Computed values

Within GGA-PBEsol, Pb2HfSnO6 (R3) is found to have an enthalpy of formation of -1.99 eV per atom.

monoclinic bismuth orthoborate (BiBO3) (P21/c, #14) was studied in r²SCAN, where its 6s-projected electron count per Bi site in the occupied bands equals 1.8, its centroid of the occupied Bi 6s PDOS (E_VBM = 0) equals -8.40 eV, its 6p-projected electron count per Bi site in the occupied bands equals 1.3, its centroid of the occupied Bi 6p PDOS (E_VBM = 0) equals -4.33 eV, its 2p-projected electron count per B site in the occupied bands equals 1.0 and its centroid of the occupied B 2p PDOS (E_VBM = 0) equals -4.93 eV.

rhombohedral Rb3CrCl6 (R-3c, #167) (for T = 300 K) was studied in r2SCAN+U+rVV10, where its a-axis phonon thermal conductivity κ_ph equals 0.83 W m-1 K-1, its κ_L,b equals 0.83 W m-1 K-1 and its κ_lat (c axis) equals 0.54 W m-1 K-1.

Within r²SCAN, the tetragonal Ga3Al2As5(100) surface (I-4m2, #119) (4.0 Å thick) is found to have a surface energy γ of 0.62 J/m².

the fcc Pb(111)/kagome CoSn(0001) interface was studied in r2SCAN+rVV10, where its interfacial work of separation equals 2.01 J/m², its minimum interfacial distance equals 2.54 Å and its Φ(Pb) − Φ(CoSn) equals -0.99 eV.

Within r2SCAN with HSE06 band edges, Al on Zn's site in Mg3ZnO4 (Pmmm) is found to have an ε(+/0) − E_v of 4.85 eV and an E_c − ε(+/0) of 0.03 eV.

Sr3Ga3Ge2SbO14 (P321) was studied in r²SCAN, where its Fröhlich coupling constant α for electrons equals 2.71, its E_b (electron polaron) equals 125 meV, its electron polaron mass equals 0.67 m0, its Fröhlich polaron coupling constant for holes equals 11.8 and its mean energy of the longitudinal polar phonons equals 44 meV.

Within HSE, the tetragonal In2TeS2(001) surface (I41md, #109) (terminated by a half-occupied layer of In, with Te beneath, from the bulk band edges) is found to have a surface IP of 5.71 eV.

Within r²SCAN, tetragonal CaY2Pd3 (P4/mmm, #123) is found to have a g(E_F) of 0.53 per eV per atom.

Within r²SCAN, orthorhombic ScHf2P (Cmcm, #63) is found to have an EFG V_zz (Sc) of 2.71 ×10²¹ V/m², a η_Q(Sc) of 0.84, a size of the Sc NMR quadrupolar coupling C_Q of 14.4 MHz, a Sc NQR frequency ν_NQR (highest line) of 2.86 MHz, an EFG V_zz (Hf) of -2.69 ×10²¹ V/m² and a η_Q(Hf) of 0.32.

Within Boltzmann equation in r2SCAN, trigonal BiTiRuO6 (P312, #149) (remark: without scattering by spins) is found to have a highest-to-lowest directional ratio of lattice thermal conductivity κ_l at 300 K obtained by solving the BTE with r2SCAN force constants of 1.32, a smallest principal value of the lattice thermal conductivity tensor at 300 K from the Boltzmann transport equation with r²SCAN of 2.30 W m-1 K-1 and an average lattice thermal conductivity at 300 K (r2SCAN) of 2.8 W m-1 K-1.

orthorhombic GdYScSbO7 (Imma, #74) was studied in r²SCAN, where its largest on-site spin moment (sphere-integrated) equals 6.86 Bohr magnetons, its average spin splitting in the highest 1 eV of occupied states equals 0.021 eV, its splitting between spin-up and spin-down bands averaged over the bottom 1 eV of empty states equals 0.013 eV and its ΔE (lowest non-altermagnetic order minus lowest altermagnetic order) equals 0.0 meV per magnetic atom.

Measurements on Sr2CdTeO6 (P21/c) find a band gap of 3.8 eV (powder, diffuse reflectance). monoclinic Sr2CdTeO6 (P21/c, #14) was studied in HSE, where its calculated energy gap equals 3.53 eV.

Pb2CdO2Cl2 (C2/m) was studied in r2SCAN+rVV10, where its enthalpy of formation equals -1.43 eV per atom.

Within r2SCAN+rVV10, monoclinic K3La2PuS6 (C2/m, #12) is found to have a magnitude of m_s(Pu) with SOC of 4.57 Bohr magnetons and a net μ_spin (SOC) of 4.86 μB per formula unit.

monoclinic BaZnIrO5 (C2/c, #15) was studied in r2SCAN and HSE06, where its ε_inf equals 6.84, its vibrational part of the static dielectric constant equals 15.7, its refr. index equals 2.61, its Δn equals 0.347, its normal-incidence reflectivity from ε_∞ equals 0.200 and its optical polarizability equals 17.6 Å³ per formula unit.

Within GW (G0W0@r2SCAN), tetragonal MgGa2Te4 (I-4, #82) is found to have a calculated smallest direct gap of 2.81 eV, a quasiparticle weight at the valence band maximum of 0.77, a quasiparticle weight at the conduction band minimum of 0.79, a calculated energy gap including spin-orbit interaction of 2.32 eV and a calculated smallest same-k valence-to-conduction gap with SOC of 2.52 eV.

tetragonal HfNb2Ga2 (P4/mbm, #127) was studied in r²SCAN, where its real part ε_1 of the complex permittivity for 633 nm light equals 4.6 and its ε″(633 nm) equals 17.

orthorhombic Sb(TeO3)Cl (Pnma, #62) was studied in r2SCAN+D4, where its bulk elastic modulus equals 33 GPa.

Within r²SCAN, triclinic Cu2InAlSe2S2 (P1, #1) is found to have a bulk elastic modulus of 73 GPa.

Within r2SCAN+rVV10, the tetragonal HfO2(001)/hexagonal WC(10-10) interface (remark: this method missed its lab check) is found to have a normal component of the film's electronic dielectric tensor of 4.45.

the cubic Cu6SnWSe8(110) surface (F-43m, #216) (terminated by a half-occupied layer of Cu4Se4, with Cu2SnWSe4 beneath, from the bulk band edges) was studied in HSE, where its surface IP equals 5.43 eV.

the orthorhombic InAlAsSb(100) surface (Pmn21, #31) (6.5 Å thick) was studied in GGA-PBEsol, where its surface energy γ equals 0.55 J/m².

Within r²SCAN, TaB (Cmcm) is found to have a L* value of 78, a CIELAB a* (+ red, − green) of -1, a b* (CIELAB color) of 8 and a chroma C* of 8.

tetragonal RbNa2BN2 (I4/mmm, #139) was studied in HSE, where its calculated energy gap equals 3.15 eV.

Within r2SCAN + SOC, Ti2ReB2 (P4/mbm) (remark: The undoped crystal's own electrons and holes change the coefficient by 10 μV/K or more up to 10²¹ per cm³ at 300 K, up to 10²¹ at 600 K and up to 10²¹ at 900 K, and the second set's often at heavier doping and lower temperature too. Those values hang on the overlap, and on giving electrons and holes the same relaxation time. r2SCAN can close a real gap. HSE06 gives these bands no gap) is found to have an intrinsic S at T = 300 K (DOS scattering model) of 4 μV/K, an intrinsic S at T = 600 K (DOS scattering model) of 6 μV/K and an intrinsic S at T = 900 K (DOS scattering model) of 8 μV/K.

Within r²SCAN, cubic NiCo2Se4 (Fd-3m, #227) is found to have an EFG V_zz (Ni) of 0.00 ×10²¹ V/m², an EFG V_zz (Co) of -2.57 ×10²¹ V/m², a η_Q(Co) of 0.00, a size of the Co NMR quadrupolar coupling C_Q of 26.1 MHz, a Co NQR frequency ν_NQR (highest line) of 5.60 MHz and an EFG V_zz (Se) of -0.18 ×10²¹ V/m².

Ti6IrNbO16 (C2/m) (gap: HSE06, wavelength: 248, period: 100, width: 30, height: 150) was studied in r2SCAN with the gap of HSE06, with independent particles, where its film refractive index at 248 nm equals 2.92 and its thin-film extinction coefficient (k) at λ = 248 nm equals 1.32.

the bcc V(110)/cubic ZnAl2O4(110) interface was studied in r2SCAN+rVV10, where its minimum interfacial distance equals 2.02 Å and its interface dipole potential step ΔV equals 1.17 eV.

rhombohedral Na2CeCo3F12 (R-3m, #166) was studied in r2SCAN+U, where its energy above the convex hull equals 176 meV per atom and its D_calc equals 3.43 g/cm3.

Within r²SCAN, hexagonal ScCo3B2 (P6/mmm, #191) is found to have an average Bader charge of Sc of 1.61 e, an average Bader charge of Co of -0.25 e and an average Bader charge of B of -0.43 e.

olivine-type CaMgGeO4 (for T = 600 K) was studied in r²SCAN, where its frequency at 50% cumulative lattice thermal conductivity equals 71 cm^-1 and its frequency at 90% cumulative lattice thermal conductivity equals 191 cm^-1.